* ordered SrTe0.5Se0.5 (#123): PET-OMAD-S (machine-learned potential) mean linear thermal expansion coefficient at 300 K 14.02 10⁻⁶/K, mean Grüneisen parameter at 300 K 1.272, heat capacity at constant pressure at 300 K 49.56 J/(mol K), entropy at 298.15 K 88.50 J/(mol K)
* Al2AsP (P-4m2): PET-OMAD-S (machine-learned potential) mean linear thermal expansion coefficient at 300 K 3.616 10⁻⁶/K, mean Grüneisen parameter at 300 K 0.497, heat capacity at constant pressure at 300 K 86.04 J/(mol K), entropy at 298.15 K 99.76 J/(mol K)
* Ti2AlB6 (#166): PET-OMAD-S (machine-learned potential) mean linear thermal expansion coefficient at 300 K 6.758 10⁻⁶/K, mean Grüneisen parameter at 300 K 1.524, heat capacity at constant pressure at 300 K 137.25 J/(mol K), entropy at 298.15 K 93.42 J/(mol K)
* KF (Fm-3m): PET-OMAD-S (machine-learned potential) mean linear thermal expansion coefficient at 300 K 38.21 10⁻⁶/K, mean Grüneisen parameter at 300 K 1.715, heat capacity at constant pressure at 300 K 50.18 J/(mol K), entropy at 298.15 K 68.26 J/(mol K) [expt.: linear thermal expansion coefficient 31.7 10⁻⁶/K (295 K, compiled room-temperature measurements), Grüneisen parameter 1.45 (298 K, thermal expansion), heat capacity 50.28 J/(mol K) (298 K), standard entropy 66.55 J/(mol K) (298 K)]
* MgO: PBEsol mean linear thermal expansion coefficient at 300 K 10.73 10⁻⁶/K, mean Grüneisen parameter at 300 K 1.571, heat capacity at constant pressure at 300 K 37.70 J/(mol K), entropy at 298.15 K 27.38 J/(mol K) [expt.: linear thermal expansion coefficient 13.8 10⁻⁶/K (293 to 1273 K), Grüneisen parameter 1.523 (rock salt, 293 K), heat capacity 37.15 J/(mol K) (single crystal, 298 K, macrocrystal), standard entropy 26.78 J/(mol K) (298 K)]
* BSb (#216): PET-OMAD-S (machine-learned potential) mean linear thermal expansion coefficient at 300 K 4.869 10⁻⁶/K, mean Grüneisen parameter at 300 K 0.825, heat capacity at constant pressure at 300 K 37.82 J/(mol K), entropy at 298.15 K 43.44 J/(mol K)
* CdS (Cmc21): PET-OMAD-S (machine-learned potential) mean linear thermal expansion coefficient at 300 K 3.169 10⁻⁶/K, mean Grüneisen parameter at 300 K 0.368, heat capacity at constant pressure at 300 K 46.38 J/(mol K), entropy at 298.15 K 73.30 J/(mol K) [expt.: CdS (P63mc): Grüneisen parameter 0.49 (298 K), heat capacity 47.6 J/(mol K) (300 K); CdS (wurtzite, P63mc): linear thermal expansion coefficient 4 10⁻⁶/K, standard entropy 71 J/(mol K) (298 K)]
* ordered HfSi0.75Ge0.25S (#121): PET-OMAD-S (machine-learned potential) mean linear thermal expansion coefficient at 300 K 7.633 10⁻⁶/K, mean Grüneisen parameter at 300 K 1.387, heat capacity at constant pressure at 300 K 67.68 J/(mol K), entropy at 298.15 K 80.58 J/(mol K)
* Hf4CN3 (Pm-3m): PET-OMAD-S (machine-learned potential) mean linear thermal expansion coefficient at 300 K 6.150 10⁻⁶/K, mean Grüneisen parameter at 300 K 1.729, heat capacity at constant pressure at 300 K 156.24 J/(mol K), entropy at 298.15 K 170.48 J/(mol K)
* CuAu-ordered InGaP2 (P-4m2): PBEsol mean linear thermal expansion coefficient at 300 K 4.844 10⁻⁶/K, mean Grüneisen parameter at 300 K 0.663, heat capacity at constant pressure at 300 K 89.32 J/(mol K), entropy at 298.15 K 117.56 J/(mol K)
* Si, at 6 GPa: PET-OMAD-S (machine-learned potential) mean linear thermal expansion coefficient at 300 K -0.352 10⁻⁶/K, mean Grüneisen parameter at 300 K -0.069, heat capacity at constant pressure at 300 K 19.56 J/(mol K), entropy at 298.15 K 20.04 J/(mol K) [expt.: Si (Fd-3m) at ambient pressure: Grüneisen parameter 0.46 (thermal Grüneisen parameter), heat capacity 20 J/(mol K) (at STP), standard entropy 18.8 J/(mol K) (298.15 K, evaluated compilation); Si (diamond, Fd-3m) at ambient pressure: linear thermal expansion coefficient 2.56 10⁻⁶/K]
* zinc-blende BeSe (F-43m), at 4 GPa: PET-OMAD-S (machine-learned potential) mean linear thermal expansion coefficient at 300 K 5.651 10⁻⁶/K, mean Grüneisen parameter at 300 K 0.785, heat capacity at constant pressure at 300 K 38.56 J/(mol K), entropy at 298.15 K 42.30 J/(mol K)
* SrGaSiH (#156): PBEsol mean linear thermal expansion coefficient at 300 K 13.33 10⁻⁶/K, mean Grüneisen parameter at 300 K 1.177, heat capacity at constant pressure at 300 K 76.00 J/(mol K), entropy at 298.15 K 101.12 J/(mol K)
* AlB2-type YB2: PET-OMAD-S (machine-learned potential) mean linear thermal expansion coefficient at 300 K 7.451 10⁻⁶/K, mean Grüneisen parameter at 300 K 1.358, heat capacity at constant pressure at 300 K 54.60 J/(mol K), entropy at 298.15 K 45.87 J/(mol K) [expt.: linear thermal expansion coefficient 8.5 10⁻⁶/K (along c, 300 to 900 K)]
* Nb7Au (#229): PBEsol mean linear thermal expansion coefficient at 300 K 7.457 10⁻⁶/K, mean Grüneisen parameter at 300 K 1.867, heat capacity at constant pressure at 300 K 196.48 J/(mol K), entropy at 298.15 K 273.44 J/(mol K)
* rocksalt NbC (#225), at 2 GPa: PBEsol mean linear thermal expansion coefficient at 300 K 5.409 10⁻⁶/K, mean Grüneisen parameter at 300 K 1.908, heat capacity at constant pressure at 300 K 37.32 J/(mol K), entropy at 298.15 K 34.74 J/(mol K) [expt.: NbC (B1, Fm-3m) at ambient pressure: heat capacity 36.8 J/(mol K); NbC (Fm-3m) at ambient pressure: standard entropy 35.1 J/(mol K) (298 K); NbC (face-centred cubic, Fm-3m) at ambient pressure: linear thermal expansion coefficient 6.65 10⁻⁶/K]